crystal, symmetry, expt., functional, result
chalcopyrite silver gallium diselenide, -, "linear thermal expansion coefficient 6.5 10⁻⁶/K (chalcopyrite, 301 K, average over axes, X-ray powder diffraction)", r²SCAN, direction-averaged coefficient of linear thermal expansion (CLTE) at 300 K 6.9 10⁻⁶/K; mean coefficient of linear thermal expansion from 300 to 1000 K 7.4 10⁻⁶/K; full-QHA average linear expansion coefficient α at 300 K 7.3 10⁻⁶/K; Grüneisen parameter γ at 300 K 0.74; thermal pressure coefficient γV at 300 K 1.2 MPa/K; zero-point volume expansion 0.37 % of volume
YCoGe₂, Cmcm, -, r²SCAN, direction-averaged coefficient of linear thermal expansion (CLTE) at 300 K 10.5 10⁻⁶/K; mean coefficient of linear thermal expansion from 300 to 1000 K 11.0 10⁻⁶/K; full-QHA average linear expansion coefficient α at 300 K 11.0 10⁻⁶/K; electronic part of the thermal expansion 0.1 10⁻⁶/K; Grüneisen parameter γ at 300 K 1.56; thermal pressure coefficient γV at 300 K 3.5 MPa/K
chalcopyrite CuBSe₂, -, -, r²SCAN, direction-averaged coefficient of linear thermal expansion (CLTE) at 300 K 9.5 10⁻⁶/K; mean coefficient of linear thermal expansion from 300 to 1000 K 10.7 10⁻⁶/K; full-QHA average linear expansion coefficient α at 300 K 9.9 10⁻⁶/K; Grüneisen parameter γ at 300 K 1.30; thermal pressure coefficient γV at 300 K 2.7 MPa/K; zero-point volume expansion 0.68 % of volume
orthorhombic barium metasilicate, -, -, r²SCAN, direction-averaged coefficient of linear thermal expansion (CLTE) at 300 K 11.7 10⁻⁶/K; full-QHA average linear expansion coefficient α at 300 K 12.7 10⁻⁶/K; Grüneisen parameter γ at 300 K 1.12; thermal pressure coefficient γV at 300 K 2.0 MPa/K; zero-point volume expansion 0.66 % of volume; equilibrium volume at 300 K 16.31 Å3/atom
w-indium(III) nitride, -, "linear thermal expansion coefficient 3.8 10⁻⁶/K (wurtzite, 298 K)", r²SCAN, direction-averaged coefficient of linear thermal expansion (CLTE) at 300 K 3.9 10⁻⁶/K; mean coefficient of linear thermal expansion from 300 to 1000 K 5.2 10⁻⁶/K; full-QHA average linear expansion coefficient α at 300 K 3.9 10⁻⁶/K; Grüneisen parameter γ at 300 K 0.77; thermal pressure coefficient γV at 300 K 1.6 MPa/K; zero-point volume expansion 0.59 % of volume
ordered Hf₀.₅Zr₀.₅O₂, P1̄, -, r²SCAN, direction-averaged coefficient of linear thermal expansion (CLTE) at 300 K 5.9 10⁻⁶/K; mean coefficient of linear thermal expansion from 300 to 1000 K 7.1 10⁻⁶/K; full-QHA average linear expansion coefficient α at 300 K 6.0 10⁻⁶/K; Grüneisen parameter γ at 300 K 1.28; thermal pressure coefficient γV at 300 K 3.4 MPa/K; zero-point volume expansion 0.61 % of volume
BaLaAlO₄, P2₁2₁2₁, -, r²SCAN, direction-averaged coefficient of linear thermal expansion (CLTE) at 300 K 10.7 10⁻⁶/K; mean coefficient of linear thermal expansion from 300 to 1000 K 11.8 10⁻⁶/K; full-QHA average linear expansion coefficient α at 300 K 11.4 10⁻⁶/K; Grüneisen parameter γ at 300 K 1.61; thermal pressure coefficient γV at 300 K 3.5 MPa/K; zero-point volume expansion 0.63 % of volume
niobium monoxide, Pm3̄m, "linear thermal expansion coefficient 4.8 10⁻⁶/K (295 to 1123 K, quoted in a table)", r²SCAN, direction-averaged coefficient of linear thermal expansion (CLTE) at 300 K 5.4 10⁻⁶/K; mean coefficient of linear thermal expansion from 300 to 1000 K 6.6 10⁻⁶/K; full-QHA average linear expansion coefficient α at 300 K 5.6 10⁻⁶/K; Grüneisen parameter γ at 300 K 1.54; thermal pressure coefficient γV at 300 K 4.1 MPa/K; zero-point volume expansion 0.54 % of volume